[r2SCAN+rVV10] GeSe3 [C2/m]: energy of formation = -0.07 eV/atom
[PBEsol] Ta3GeC [Cmcm]: energy of formation = -0.58 eV/atom
[r2SCAN] Cu6OF11 [P1]: energy of formation = -1.69 eV/atom
[HSE06] BiLaK2Se4 [P2/m]: energy of formation = -1.44 eV/atom
[PBE0] ordered Hf0.5Ti0.5O2 [I4_1/amd]: energy of formation = -3.34 eV/atom; vs experiment: HfTiO4 (orthorhombic alpha-PbO2 type, disordered, Pbcn): formation enthalpy -2034 kJ/mol (powder, 298 K, oxide-melt solution calorimetry with tabulated oxide enthalpies)
[r2SCAN] Zn5AlV2 [C222]: energy of formation = -0.02 eV/atom
[LDA] CoCaC [P4/nmm] (remark: doubtful: it includes the strain energy of another functional's geometry): energy of formation = -0.22 eV/atom
[PBEsol+D3(BJ)] Na6OTe2 [P-3m1] (remark: doubtful: it includes the strain energy of another functional's geometry): energy of formation = -1.06 eV/atom
[r2SCAN] La3MgAlS7 [P63]: energy of formation = -2.16 eV/atom
[WC] Pb4Cd2Te3Se3 [C2] (remark: doubtful: it includes the strain energy of another functional's geometry): energy of formation = -0.39 eV/atom
[B3LYP] CrCl3 [C2/m] (remark: it relaxed far from the starting structure): energy of formation = -1.47 eV/atom; vs experiment: formation enthalpy -1.478 eV/atom (monoclinic, 298 K)
[r2SCAN] SrPt2Al5 [Immm]: energy of formation = -0.88 eV/atom
[r2SCAN] Ga2Na2O3 [C2/m]: energy of formation = -1.78 eV/atom
[r2SCAN] In4Bi [P-3m1]: energy of formation = 0.06 eV/atom
[r2SCAN] ZnAgMn [P4/nmm]: energy of formation = -0.04 eV/atom
[revPBE+D3] Sn4Ni3 [C2/m] (remark: D3 may have made this false): energy of formation = -0.28 eV/atom; vs experiment: formation enthalpy -168 kJ/mol, or -0.249 eV per atom
[RPA@PBEsol] ScAgAu [I4mm] (remark: doubtful: it includes the strain energy of another functional's geometry): energy of formation = -0.62 eV/atom
[r2SCAN+rVV10] Tl4Np3PuTe8 [R-3m]: energy of formation = -1.02 eV/atom
[r2SCAN] TaCu2AgSe4 [P-42m]: energy of formation = -0.57 eV/atom
[r2SCAN+rVV10] SiBiP [Pc]: energy of formation = -0.08 eV/atom
[SevenNet-l3i5 (machine-learned potential)] La2Gd2ON3 [Pm]: energy of formation = -1.87 eV/atom
[r2SCAN+rVV10] C32H20Cl4F6N4NiS2 [P-1]: energy of formation = -0.14 eV/atom
[PBEsol] TiBr2 [P-3m1] (remark: it relaxed far from the starting structure): energy of formation = -1.09 eV/atom; vs experiment: formation enthalpy -405.85 kJ/mol (298 K)
[r2SCAN+rVV10] SnRh2ZnO6 [C2/m]: energy of formation = -1.36 eV/atom
[r2SCAN] Ba2NaKBr6 [R3]: energy of formation = -2.33 eV/atom
[r2SCAN] InZn2Au2 [I4/mmm]: energy of formation = -0.19 eV/atom
[r2SCAN] RhCoSc2 [P4/mmm]: energy of formation = -0.69 eV/atom
[LDA] Al2GaAg2 [P-3m1]: energy of formation = 0.01 eV/atom
[r2SCAN+U] MnFe2Ti3P6O24 [P1]: energy of formation = -2.61 eV/atom
[HSE06] AlNaSe2S [Cm]: energy of formation = -0.72 eV/atom
[LDA] YNiZn4 [P-6m2]: energy of formation = -0.39 eV/atom
[r2SCAN] AlMg30CuO32 [P4/mmm]: energy of formation = -2.90 eV/atom